{"compound": "NbHSeS", "space_group": "R3m", "method": "r2SCAN+rVV10", "ab-plane hole mass [mₑ]": 0.73, "hole effective mass along the c axis [mₑ]": 1.4}
{"compound": "Ba₂Ca₂SbAsO", "space_group": "I4mm", "system": "300 K", "method": "r2SCAN+rVV10", "κ_ph ∥ a [W m-1 K-1]": 3.9, "b-axis lattice thermal conductivity [W m-1 K-1]": 3.9, "κ_L along c [W m-1 K-1]": 1.8}
{"compound": "Sc6TeO12", "space_group": "R-3", "system": "N on O's site, site 18f at 0.03 0.19 0.88", "method": "DFT-HSE06", "acceptor level (-1/0) above E_v [eV]": 2.12, "acceptor level (-1/0) below E_c [eV]": 3.28}
{"compound": "Cs₃RbAu₂As₂", "space_group": "Pm", "method": "MACE-MPA-0 (machine-learned potential)", "remark": "doubtful: it relaxed to a cell whose proportions differ from the given one's by over 8%", "frequency of the lowest Γ-point optical mode (negative values denote imaginary frequencies) [1/cm]": 17.99}
{"compound": "skutterudite iridium triarsenide", "system": "(3 1 0) slab, outermost layer half a plane of Ir, subsurface As", "method": "DFT-r2SCAN", "isotropic surface stress f (tensile positive) [N/m]": -0.1}
{"compound": "Ca2AgAu", "space_group": "Amm2", "method": "DFT-r2SCAN", "real part ε_1 of the complex permittivity for 633 nm light": -5.7, "imaginary permittivity ε″ at 633 nm": 11}
{"compound": "SrGa₂P₂", "space_group": "R3̄m", "method": "DFT-r2SCAN", "static ε_r": 16.0}
{"compound": "Sc₃CSb", "space_group": "Pm3̄m", "method": "DFT-r2SCAN", "remark": "has imaginary modes; without LO-TO splitting", "maximum zone-center phonon frequency (no LO-TO splitting) [1/cm]": 507}
{"compound": "P212121 BaSiO3(001) on P63/mmc BN(0001)", "method": "r2SCAN+rVV10", "separation work [J m⁻²]": 0.36, "d_min (film–substrate) [Å]": 2.78, "interface dipole barrier [eV]": 0.01}
{"compound": "Ru3GaGe2", "space_group": "P4/mmm", "method": "DFT-r2SCAN", "wavelength of the dip in R(λ) [nm]": 700, "R_min at the reflectivity dip [%]": 37}
{"compound": "ScMgZn", "space_group": "P-62m", "method": "DFT-r2SCAN", "free-carrier plasma frequency [eV]": 3.32, "RMS Fermi velocity [×10⁵ m/s]": 4.03, "figure of merit ρ_0λ [×10⁻¹⁶ Ω m²]": 19.0, "minimum plasma energy ħω_p [eV]": 2.40, "highest plasma frequency ω_p in any direction [eV]": 4.65, "ρλ along the most favorable axis [×10⁻¹⁶ Ω m²]": 10.4}
{"compound": "Fr₂KPuBr₆", "space_group": "Fm3̄m", "method": "DFT-HSE06", "calculated VBM–CBM gap [eV]": 3.54}
{"compound": "CsSnSe₃", "space_group": "P1̄", "expt.": "density 4.762 g/cm³ (triclinic, single crystal, X-ray density)", "method": "DFT-r2SCAN", "density [g/cm3]": 4.46, "E_compound − E_competing phases [meV per atom]": -19, "cohesive energy E_c [eV per atom]": 3.12}
{"compound": "12R-Ba₄CeMn₃O₁₂", "system": "300 K", "method": "r2SCAN+U", "frequency ω at which the normalized cumulative κ_L of 100 nm grains reaches 50% [1/cm]": 91, "frequency ω at which the normalized cumulative κ_L of 100 nm grains reaches 90% [1/cm]": 292}
{"compound": "CaY₂Ag₆", "space_group": "P6/mmm", "method": "DFT-r2SCAN", "reflectivity (450 nm) [%]": 60, "reflectivity (550 nm) [%]": 69, "reflectivity (633 nm) [%]": 73, "reflectivity (650 nm) [%]": 73}
{"compound": "Cu₃TaS₄ (copper tantalum sulfide)", "space_group": "Pmn2₁", "expt.": "Cu3TaS4 (P-43m): optical gap 2.7 eV (at an unstated temperature, by optical absorption)", "method": "DFT-HSE06", "calculated VBM–CBM gap [eV]": 1.82}